Computed values

At the DFT-r2SCAN level, Sc₂Ir₂Ga₃Al (space group Cm, No. 8) shows an aluminum electric field gradient (V_zz) of 2.28 ×10²¹ V/m², a (V_xx − V_yy)/V_zz at the Al site of 0.20, an abs(C_Q) for Al of 8.09 MHz and a max. NQR freq. (Al) of 2.41 MHz.
According to DFT-r2SCAN, Au₄Ge (space group I4/m, No. 87) has a mean atomic volume of 17.6 Å3/atom.
At the r²SCAN+SOC level, B2 TaW shows a mean atomic volume of 16.7 Å3/atom.
According to DFT-PBEsol, Ru3Ga2Al (space group Cmmm) has a mean atomic volume of 13.3 Å3/atom.
According to an optimally tuned hybrid with spin-orbit coupling, GaAlF₄ (space group Cc, No. 9) has a theoretical energy band gap of 5.17 eV.
In the lab, La11Ni4Ge6 (C2/m) shows a volume of 26.52 Å³/atom (diffraction). According to DFT-r2SCAN, La11Ni4Ge6 (space group C2/m) has a mean atomic volume of 26.4 Å3/atom.
At the DFT-r2SCAN level, MgPdAu6 (space group I4/mmm) (-0.8% biaxial strain in the (001) plane) shows a lattice strain Δd/d_0 of the (001) planes of 1.289 %.
At the DFT-r2SCAN level, Ti3GeC (space group Pnma) shows a bare conduction-electron plasma energy E_p of 3.26 eV, a smallest principal Drude plasma energy ħω_p of 1.61 eV, a lowest plasmon energy of 19.08 eV, a solar absorptance α_s (opaque) of 49 %, a T_vis of a 10 nm film of 27 % and a width of the hyperbolic frequency range of 0.00 eV.